First-principles data

crystal; space group; case; theory; remark; result; lab value
Eu2CuGe4O12; P-1; -; r2SCAN+U; -; "electric field gradient V_zz at Cu -14.6 ×10²¹ V/m²; copper electric field gradient (EFG) asymmetry parameter 0.04; magnitude of e²qQ/h at the Cu site 77.6 MHz; highest Cu NQR frequency 38.8 MHz"; -
spinel ZnGa2O4; Fd-3m; -; DFT-HSE06; -; computed E_g 4.4 eV; -
C16H18N2Zn; P-1; -; r2SCAN+rVV10; -; "hole effective mass m_h* at 3° to the [10−1] axis 4.1 m0; hole effective mass m_h* at 26° to the [111] axis 25 m0"; -
Y2AlAg; Fm-3m; -; r2SCAN+SOC; -; "density of electronic states g(E) within roughly 0.2 eV on either side of the Fermi level 0.614 states/eV per atom; mean carrier speed at the Fermi energy 3.386 10⁵ m/s"; -
ZnS(110) with a V3Pd overlayer; -; -; DFT-r2SCAN; -; interfacial energy σ 0.77 J/m^2; -
La2Ir4InGe3; P-4m2; -; DFT-r2SCAN; -; "plasma frequency 3.78 eV; Fermi velocity v_F (rms) 4.21 ×10⁵ m/s; λ × ρ_0 15.5 ×10⁻¹⁶ Ω m²; ω_p,min 2.98 eV; maximum plasma energy ħω_p 4.13 eV; resistivity–mean free path product along the best axis 13.4 ×10⁻¹⁶ Ω m²"; -
MnPd5In4; P4/mmm; -; DFT-r2SCAN; -; "bare intraband plasma frequency ħω_p 6.70 eV; minimum unscreened ħω_p over polarizations 6.03 eV; lowest plasmon energy ħω_pl 11.65 eV; quasi-static Q_LSPR (−ε_1/ε_2) at 633 nm 0.85; α_s (opaque sample) 32 %; T_vis of a 10 nm film 45 %"; -
Ta3HfW2; P4/mmm; -; optB86b-vdW; -; average volume per atom 18 A^3/atom; -
CoAl2; Fm-3m; (311) facet, no spin; DFT-PBEsol; -; electron work function 4.3 eV; -
LaIrCuZn; R3m; -; DFT-r2SCAN; -; product of resistivity and electron mean free path along the least favourable axis 21.9 ×10⁻¹⁶ Ω m²; -
SrCaNi3; P3m1; -; r2SCAN+rVV10; -; "electric field gradient V_zz at Sr -6.03 ×10²¹ V/m²; strontium electric field gradient (EFG) asymmetry parameter 0.00; magnitude of e²qQ/h at the Sr site 44.4 MHz; highest Sr NQR frequency 7.41 MHz; electric field gradient V_zz at Ca -1.81 ×10²¹ V/m²; calcium electric field gradient (EFG) asymmetry parameter 0.00"; -
Ba2Ag2TeSeF2; P4mm; -; DFT-r2SCAN; -; "C11 93.1 GPa; C12 26.4 GPa; C13 39.5 GPa; C33 55.1 GPa; C44 25.2 GPa; C66 18.3 GPa"; -
SrPd2Al; P6_3/mmc; -; DFT-PBEsol; -; density of electronic states g(E) within roughly 0.4 eV on either side of the Fermi level 0.442 states/eV per atom; -
La2RhIrB2N2; P-4m2; -; PBEsol + SOC; -; energy below which phonons contribute half of the electrical resistivity at 77 K 15 meV; -
K2AgClF6; P-1; -; DFT-r2SCAN; -; "electron effective mass at 4° from [110] 2.4 m0; electron effective mass at 7° from [101] 5.3 m0; electron effective mass at 8° from [1−1−1] 17 m0"; -
CsHgAl2Cl8; R-3; -; r2SCAN+rVV10; -; net spin moment 0.1 μB per atom; -
Sr2SnS5; P2_12_12; -; r2SCAN shifted to the HSE06 gap; -; "computed onset–gap separation (E_onset − E_gap) 0.44 eV; direct absorption onset at α = 10 μm⁻¹ 3.15 eV; absorption coefficient at 589 nm from direct transitions 0.00 per μm; ideal solar cell efficiency for a 0.5 μm thick absorber with direct absorption only 8.3 %"; -
Ge28Te48Se24 glass (at.%); -; -; r2SCAN+rVV10; "a learned potential made the glass; this method failed its lab check; its conductivities tend to be low"; harmonic (Allen-Feldman) thermal conductivity at 600 K 0.131 W/(m K); -
Ca4Co3C5; P-1; -; DFT-r2SCAN; -; "C11 171 GPa; C12 30.6 GPa; C13 39.1 GPa; C22 132 GPa; C23 93.8 GPa; C33 114 GPa"; -
MnPSe3; R-3; -; revPBE+D3; D3 may have made this false; Mn spin moment 4.12 μ_B; ordered moment = 4.74 μB (for Mn, 4.2 K, neutron powder diffraction)
La14ScSn; P4/mmm; -; DFT-r2SCAN; -; computed band-gap energy (incl. SOC) 0.00 eV; -
Zn2InSe4; I-4; (001) surface; r2SCAN+rVV10; -; surface energy σ 0.2 J/m^2; -
Cs5IF4; C2/m; -; r2SCAN+rVV10; -; "distance to the convex hull 60 meV per atom; atomization energy per atom 3.52 eV atom⁻¹; mass density 4.49 g/cm^3; E_form (SOC) -2.633 eV atom⁻¹"; -
Si0.9B0.1O0.205N1.163 glass; -; -; DFT-r2SCAN; a learned potential made the glass; static relative permittivity ε_r 7.765; -
Ca2Ga2SiO6(OH)2; I-42m; electrons; HSE06 + SOC; -; "Seebeck coefficient S at T = 900 K and doping concentration 1e+18 cm⁻³ -536 μV K⁻¹; Seebeck coefficient S at T = 900 K and doping concentration 1e+19 cm⁻³ -339 μV K⁻¹; Seebeck coefficient S at T = 900 K and doping concentration 1e+20 cm⁻³ -157 μV K⁻¹"; -
Ti6IrPd; Pm-3; -; DFT-r2SCAN; -; "modulus of the Ti atomic spin moment with SO coupling 0.37 μ_B; total spin magnetization with SOC 0.82 μB per formula unit"; -
wurtzite MgSe; P63mc; (21-30) surface, ending in MgSe over MgSe, from the bulk band edges; r2SCAN+rVV10; -; surface ionization potential (IP) 6.6 eV; -
ZnGaVO4; C2/m; -; r2SCAN+U shifted to the HSE06 gap; -; "direct absorption onset at α = 1 μm⁻¹ 2.85 eV; computed onset–gap separation (E_onset − E_gap) 0.07 eV; absorption coefficient at 589 nm from direct transitions 0.00 per μm; ideal solar cell efficiency for a 0.5 μm thick absorber with direct absorption only 5.8 %"; -
Hf2ZrPd9; P4/mmm; -; DFT-r2SCAN; -; average volume per atom 16 A^3/atom; -
PdAu7; Fm-3m; -; DFT-r2SCAN; -; "plasma frequency 6.92 eV; Fermi velocity v_F (rms) 10.7 ×10⁵ m/s; λ × ρ_0 11.8 ×10⁻¹⁶ Ω m²"; -
Ti3V3Ir2; R32; -; DFT-r2SCAN; -; "average Ti Bader charge 1.17 e; average V Bader charge 0.60 e; average Ir Bader charge -2.66 e"; -
Cu6WSiS8; P6_3mc; -; DFT-r2SCAN; -; "ω_max 512 1/cm; mean phonon frequency 225 1/cm; T_D derived from the average phonon frequency 432 K; largest gap in the phonon spectrum 51 1/cm; zero-point vibrational energy 41.9 meV per atom; c_v at 298 K 0.417 kJ/(kg K)"; -